Calculated properties

DFT-PBEsol predicts that tetragonal zircon BiVO4 [I41/amd] (temperature: 300, grain: 20) has a lattice thermal conductivity along c at 300 K by the Boltzmann equation in PBEsol of 3.00 W/(m K). When BiVO4 (C2/c) is measured, the thermal conductivity is 1.74 W/(m K) (polycrystal, 96% dense, 295 K, laser flash diffusivity with DSC heat capacity).